rock-salt NaF (Fm-3m): theory against experiment

Static dielectric constant. In the lab it is 5.08 (298 K, at 5 kHz), 5.1 (NaCl structure, single crystal, 298 K) and 5.22 (NaCl structure, 350 K). Calculations give 5.67 with BLYP, 4.49 with r2SCAN+rVV10, 5.44 with DFT (PBE), 4.64 with DFT (LDA), 4.68 with DFT (r2SCAN), 5.171 with DFT (PBEsol), 4.894 with PBE+D3(BJ), 5.22 with PBE0, 5.23 with hybrid DFT (HSE06), 5.01 with revPBE+D3, 4.551 with r2SCAN+D3(BJ)-ATM, 4.53 with HSE06+D3, 4.45 with r2SCAN+D3 and 4.57 with r2SCAN0.

Lattice thermal conductivity at 300 K. Experiment gives 21.1 W/(m K) (thermal conductivity, single crystal, 298 K), 10.5 W/(m K) (thermal conductivity, 273 K, sample pressed at 8000 atm), 18.4 W/(m K) (thermal conductivity, 300 K) and 18.7 W/(m K) (thermal conductivity, 295 K, experimental value quoted from Smirnov). Calculations give 24.22 W/(m K) with PET-MAD-S 1.6+D3(BJ) (machine-learned potential) and 19 W/(m K) with DFT (r2SCAN).

Poisson's ratio. In the lab it is 0.236 (NaCl structure, polycrystal, 298 K, Voigt-Reuss-Hill average of single-crystal constants, from single-crystal elastic constants), 0.24 (cubic, polycrystal, 293 K) and 0.233 (298 K, adiabatic, Hill average of single-crystal elastic constants, ultrasonic). Calculations give 0.23 with B3LYP, 0.196 with rev-vdW-DF2, 0.231 with DFT (r2SCAN), 0.249 with DFT (LDA), 0.234 with r2SCAN+D3, 0.231 with vdW-DF2, 0.213 with revTPSS, 0.229 with r2SCAN+rVV10, 0.23 with PBE0, 0.249 with PBE+D3(BJ), 0.234 with HSE06+D3, 0.23 with hybrid DFT (HSE06), 0.234 with DFT (PBEsol) and 0.231 with DFT (PBE).

Heat capacity at 300 K. Measurements give 46.85 J/(mol K) (heat capacity, 298 K) and 46.8 J/(mol K) (heat capacity, 298 K). Calculations give 47.76 J/(K mol NaF) with DFT (PBE), 47.22 J/(K mol NaF) with DFT (PBEsol), 46.8 J/(K mol NaF) with r2SCAN, quasi-harmonic to first order, at constant pressure, with the electrons' part, if any, 45.98 J/(K mol NaF) with DFT (LDA) and 47.7 J/(K mol NaF) with PET-OMAD-S (machine-learned potential).

Transverse speed of sound. Experiment gives 3.33 km/s (isotropic speed) and 3.323 km/s (NaCl structure, polycrystal, derived from elastic constants and density, VRH average). Calculations give 3.321 km/s with PBE+D3(BJ), 3.55 km/s with r2SCAN+rVV10, 3.47 km/s with optB88-vdW, 3.449 km/s with PET-MAD-S 1.6 (machine-learned potential), 3.323 km/s with DFT (PBE), 3.115 km/s with MACE-MPA-0+D3(BJ) (machine-learned potential), 3.508 km/s with DFT (LDA), 3.51 km/s with DFT (r2SCAN), 3.38 km/s with revPBE+D3, 3.408 km/s with rev-vdW-DF2, 3.52 km/s with OFR2, 3.2 km/s with revPBE, 3.53 km/s with r2SCAN+D4 and 3.372 km/s with DFT (PBEsol).

Lattice constant a. In the lab it is 4.62 Å (cubic), 4.634 Å (fcc, 299 K) and 4.634 Å (powder, X-ray diffraction). Calculations give 4.515 Å with DFT (LDA), 4.637 Å with hybrid DFT (HSE06), 4.658 Å with revPBE+D3, 4.636 Å with PBE0, 4.802 Å with revPBE, 4.591 Å with r2SCAN-L, 4.628 Å with PBE+D3, 4.688 Å with vdW-DF-cx, 4.667 Å with revTPSS, 4.696 Å with DFT (PBE), 4.586 Å with r2SCAN+D4, 4.819 Å with RPBE, 4.582 Å with DFT (r2SCAN) and 4.629 Å with DFT (PBEsol).